[HSE06] orthorhombic PbBr₂: calculated energy gap = 4.06 eV; vs lab value: optical gap = 3.93 eV (8 K, two-photon excitation spectroscopy)